Simulation summary

trigonal CdAs2O6 (cadmium metaarsenate) in P-31m, +2.25% strain applied along the [0001] axis by PBEsol => lowest optical phonon at the zone centre (negative if imaginary) 122.4 cm⁻¹, mean lattice thermal conductivity at 300 K 9.002 W/(m K), lattice thermal conductivity across the c axis at 300 K 11.31 W/(m K), mean lattice thermal conductivity at 300 K with a single isotope of each element 9.114 W/(m K)
trigonal TaMoC2 in P-3m1, in the TaNbC2 lattice by PET-OMAD-S (machine-learned potential) => lowest optical phonon at the zone centre (negative if imaginary) 132.3 cm⁻¹
diamond (carbon), biaxially strained by +2% in the (001) plane by PBEsol => lowest optical phonon at the zone centre (negative if imaginary) 1255 cm⁻¹, mean lattice thermal conductivity at 300 K 1983 W/(m K), lattice thermal conductivity across the c axis at 300 K 1983 W/(m K), lattice thermal conductivity along the c axis at 300 K 1984 W/(m K), mean lattice thermal conductivity at 300 K with a single isotope of each element 2780 W/(m K); vs measured: unstrained C (diamond, Fd-3m): thermal conductivity = 21 W/(cm K), or 2100 W/(m K), thermal conductivity = 2000 W/(m K)
zinc-blende BP in F-43m, +0.5% uniaxial strain along [111] by PBEsol => lowest optical phonon at the zone centre (negative if imaginary) 805.1 cm⁻¹, mean lattice thermal conductivity at 300 K 492.6 W/(m K), lattice thermal conductivity across the c axis at 300 K 495.5 W/(m K), lattice thermal conductivity along the c axis at 300 K 486.7 W/(m K), mean lattice thermal conductivity at 300 K with a single isotope of each element 550.6 W/(m K); vs measured: unstrained BP (F-43m): thermal conductivity = 490 W/(m K) (295 K, time-domain thermoreflectance), thermal conductivity = 350 W/(m K) (300 K); unstrained BP (zincblende, F-43m): thermal conductivity = 4.6 W/(cm K)
CuAu-ordered GaAlAs2 in P-4m2, biaxially strained by +1.2% in the (110) plane by PBEsol => lowest optical phonon at the zone centre (negative if imaginary) 82.21 cm⁻¹, mean lattice thermal conductivity at 300 K 34.34 W/(m K), lattice thermal conductivity across the c axis at 300 K 35.80 W/(m K), lattice thermal conductivity along the c axis at 300 K 31.41 W/(m K), mean lattice thermal conductivity at 300 K with a single isotope of each element 34.78 W/(m K); vs measured: unstrained Al0.5Ga0.5As (alloy, F-43m): thermal conductivity = 11 W/(m K) (alloy)
rhombohedral GaF3 (gallium trifluoride) in R-3c by PBEsol => lowest optical phonon at the zone centre (negative if imaginary) 132.4 cm⁻¹
tetragonal TaNbW2 in P4/mmm by MACE-MPA-0 (machine-learned potential) => lowest optical phonon at the zone centre (negative if imaginary) 134.9 cm⁻¹
trigonal AgCuSn3 in P3m1 by PBEsol => lowest optical phonon at the zone centre (negative if imaginary) 57.33 cm⁻¹
trigonal CdMg2N2 in P-3m1 by CHGNet 0.3.0+D3(BJ) (machine-learned potential) => lowest optical phonon at the zone centre (negative if imaginary) 111.7 cm⁻¹
HfZrCO in P3m1 by SevenNet-l3i5 (machine-learned potential) => lowest optical phonon at the zone centre (negative if imaginary) 124.1 cm⁻¹
fluorite cadmium(II) fluoride, -3% strain applied along the [001] axis by PBEsol => lowest optical phonon at the zone centre (negative if imaginary) 220.3 cm⁻¹
Ge2Si3 in C2/m by Tersoff (force field) => lowest optical phonon at the zone centre (negative if imaginary) 102.2 cm⁻¹
NbRuSb in F-43m, on the lattice of NbFeSb by LDA => lowest optical phonon at the zone centre (negative if imaginary) 242.7 cm⁻¹
hexagonal TiS (titanium(II) sulfide) in P-6m2 by optB88-vdW => lowest optical phonon at the zone centre (negative if imaginary) 315.1 cm⁻¹
cubic LuHgSn in F-43m by PBEsol => lowest optical phonon at the zone centre (negative if imaginary) 105.9 cm⁻¹
hcp magnesium metal, biaxially strained by +1% in the (0001) plane by r²SCAN => lowest optical phonon at the zone centre (negative if imaginary) 135.3 cm⁻¹, resistivity from phonons at 300 K (in the basal plane) 4.457 μΩ cm, resistivity from phonons at 300 K (along c) 4.011 μΩ cm, electron-phonon coupling constant λ 0.238, electrons' mean free path at 300 K 26.02 nm; vs measured: unstrained Mg (P63/mmc): resistivity = 3.94 μΩ cm (single crystal, along c, 300 K), electron–phonon coupling constant = 0.28 (point-contact (transport-like) lambda, free-electron model, point-contact spectroscopy); unstrained Mg (hcp, P63/mmc): resistivity = 4.48 μΩ cm (in the basal plane, 298 K)
TiN (titanium mononitride), uniaxial ε_[110] = -3.6%, ε_⊥ = 0 by SevenNet-0 (machine-learned potential) => lowest optical phonon at the zone centre (negative if imaginary) 497.1 cm⁻¹
hcp titanium, pressurized to 3 GPa by GFN1-xTB (tight binding) => lowest optical phonon at the zone centre (negative if imaginary) 154.5 cm⁻¹
B2 MgAg in Pm-3m, biaxially strained by +4.5% in the (001) plane by r²SCAN (remark: doubtful: the k-mesh, or the interpolation on it, may be too coarse) => lowest optical phonon at the zone centre (negative if imaginary) 183.7 cm⁻¹
B2 YZn in Pm-3m, uniaxial ε_[001] = +3%, ε_⊥ = 0 by MACE-MPA-0 (machine-learned potential) => lowest optical phonon at the zone centre (negative if imaginary) 123.5 cm⁻¹
rock-salt SrTe in Fm-3m, -3% uniaxial strain along [001] by PBEsol => lowest optical phonon at the zone centre (negative if imaginary) 113.8 cm⁻¹, mean lattice thermal conductivity at 300 K 10.58 W/(m K), lattice thermal conductivity across the c axis at 300 K 8.948 W/(m K), lattice thermal conductivity along the c axis at 300 K 13.85 W/(m K), mean lattice thermal conductivity at 300 K with a single isotope of each element 10.90 W/(m K)
orthorhombic Ga3AlAs4 in Amm2, +4.5% [100]/[010] shear strain by GFN1-xTB (tight binding) => lowest optical phonon at the zone centre (negative if imaginary) 41.46 cm⁻¹
tetragonal Ti3Ru2Al in P4/mmm by PET-OMat-S (machine-learned potential) => lowest optical phonon at the zone centre (negative if imaginary) 116.1 cm⁻¹
AlB2-type TiB2 in P6/mmm, +2.4% uniaxial strain along [1-100], other dimensions held by PBEsol => lowest optical phonon at the zone centre (negative if imaginary) 497.8 cm⁻¹, electron-phonon coupling constant λ 0.109, electrons' mean free path at 300 K 40.59 nm
orthorhombic SrPbTi2O6 in Pmm2 by MACE-MPA-0 (machine-learned potential) => lowest optical phonon at the zone centre (negative if imaginary) 70.27 cm⁻¹
wurtzite cadmium sulphide by PBEsol => lowest optical phonon at the zone centre (negative if imaginary) 41.81 cm⁻¹, mean lattice thermal conductivity at 300 K 14.53 W/(m K), lattice thermal conductivity along the c axis at 300 K 14.91 W/(m K), mean lattice thermal conductivity at 300 K with a single isotope of each element 15.32 W/(m K); vs measured: thermal conductivity = 20 W/(m K) (283 K, handbook value), thermal conductivity = 0.2 W/(cm K) (wurtzite, along c)
monoclinic NbSi7C8 in Cm by SevenNet-0 (machine-learned potential) => lowest optical phonon at the zone centre (negative if imaginary) 112.1 cm⁻¹
Sc2Si in P63/mmc by PBEsol => lowest optical phonon at the zone centre (negative if imaginary) 146.5 cm⁻¹
trigonal NiCuAl in P3m1 by PBEsol => lowest optical phonon at the zone centre (negative if imaginary) 111.7 cm⁻¹, resistivity from phonons at 300 K (in the basal plane) 8.866 μΩ cm, resistivity from phonons at 300 K (along c) 6.215 μΩ cm, electron-phonon coupling constant λ 0.218, electrons' mean free path at 300 K 11.85 nm
InAl3Sb2As2 in P-4m2 by PBEsol => lowest optical phonon at the zone centre (negative if imaginary) 53.48 cm⁻¹, mean lattice thermal conductivity at 300 K 20.29 W/(m K), lattice thermal conductivity across the c axis at 300 K 22.49 W/(m K), lattice thermal conductivity along the c axis at 300 K 15.90 W/(m K), mean lattice thermal conductivity at 300 K with a single isotope of each element 20.47 W/(m K)
rhombohedral Cd2AsBr in R3m, in the Cd2AsI lattice by PBE+D3(BJ) => lowest optical phonon at the zone centre (negative if imaginary) 31.47 cm⁻¹
tetragonal TiTaRu2 in P4/mmm by PBEsol => lowest optical phonon at the zone centre (negative if imaginary) 125.6 cm⁻¹